{"compound": "NiRu2Ga3", "space_group": "P4/mmm, no. 123", "method": "r²SCAN", "enthalpy of formation [eV per atom]": -0.36}
{"compound": "PtS2", "space_group": "R-3m, no. 166", "method": "r2SCAN+rVV10", "vibrational free energy at 50 K [meV per atom]": 46, "vibrational free energy at 100 K [meV per atom]": 44, "vibrational free energy at 200 K [meV per atom]": 32, "vibrational free energy at 298 K [meV per atom]": 10, "vibrational free energy at 600 K [meV per atom]": -96, "vibrational free energy at 1000 K [meV per atom]": -296}
{"compound": "CaClI", "space_group": "C2/m, no. 12", "system": "under uniaxial strain of +3% in the [001] direction", "method": "PBEsol+D3", "lowest zone-center optical phonon frequency (negative if imaginary) [cm⁻¹]": 34.56}
{"compound": "Ga3HfCl7", "space_group": "Cm, no. 8", "method": "r2SCAN+rVV10", "energy spacing of the two uppermost valence bands [eV]": 0.40}
{"compound": "K4IO6", "space_group": "R-3c, no. 167", "method": "r²SCAN", "enthalpy of formation [eV per atom]": -1.23}
{"compound": "Ba8CaB6N12", "space_group": "Pm-3m", "method": "r²SCAN", "second-order elastic constant C11 [GPa]": 116, "second-order elastic constant C12 [GPa]": 44.9, "second-order elastic constant C44 [GPa]": 25.7}
{"compound": "β-Sn", "method": "r²SCAN", "volume per atom [Å³ per atom]": 27.6, "observed": "volume = 27.06 Å³/atom (298 K, diffraction)"}
{"compound": "K3GeTe3", "space_group": "C2/c, no. 15", "method": "r2SCAN+rVV10", "enthalpy of formation [eV per atom]": -0.95}
{"compound": "Cu2MnAlSe4", "space_group": "I-42m, no. 121", "method": "r²SCAN", "unscreened plasma frequency [eV]": 2.20, "Fermi-surface rms average of vF [×10⁵ m/s]": 3.12, "bulk resistivity × electron mean free path [×10⁻¹⁶ Ω m²]": 35.2, "minimum plasma frequency [eV]": 1.98, "maximum plasma energy ħω_p [eV]": 2.31, "resistivity–mean free path product along the best axis [×10⁻¹⁶ Ω m²]": 31.8}
{"compound": "SnO2", "system": "Cu migration by the interstitial mechanism, rutile, charge +1", "method": "RPA+ on r2SCAN's orbitals", "remark": "this method missed its lab check", "migration energy along the [0 0 1] direction [eV]": 0.03}
{"compound": "WCo6Al5", "space_group": "Cmmm, no. 65", "method": "r²SCAN", "number of electrons in occupied 5d states per W atom": 5.0, "centre of gravity of the occupied W 5d states with respect to the Fermi energy [eV]": -3.67, "number of electrons in occupied 3d states per Co atom": 8.0, "centre of gravity of the occupied Co 3d states with respect to the Fermi energy [eV]": -2.17, "number of electrons in occupied 3p states per Al atom": 2.4, "centre of gravity of the occupied Al 3p states with respect to the Fermi energy [eV]": -4.22}
{"compound": "orthorhombic YF3", "space_group": "Pnma, no. 62", "system": "migration of the Li interstitial, 1+ charge state", "method": "r²SCAN", "migration energy along [0 1 0] [eV]": 1.10, "activation barrier for 3D migration (upper bound) [eV]": 1.57}
{"compound": "CdHg4SeTe4", "space_group": "Imm2, no. 44", "system": "-3% (001) biaxial strain, out-of-plane dimension fixed", "method": "r²SCAN", "strain energy Es [meV per atom]": 18.45, "average in-plane normal stress (+ tensile, − compressive) [GPa]": -3.090}
{"compound": "VRhPtPd", "space_group": "P4mm, no. 99", "method": "r2SCAN+rVV10", "remark": "doubtful: it includes the strain energy of another functional's geometry", "enthalpy of formation [eV per atom]": -0.37}
{"compound": "h-HoMnO3", "method": "r2SCANh", "remark": "4f levels left out", "calculated min. direct gap [eV]": 2.10, "observed": "optical gap = 1.35 eV (powder, absorption edge)"}
{"compound": "BaPd2Au3", "space_group": "P6/mmm", "method": "r²SCAN", "mean atoms-in-molecules (AIM) basin volume for Ba [Å^3]": 24.4, "mean atoms-in-molecules (AIM) basin volume for Pd [Å^3]": 18.1, "mean atoms-in-molecules (AIM) basin volume for Au [Å^3]": 21.5}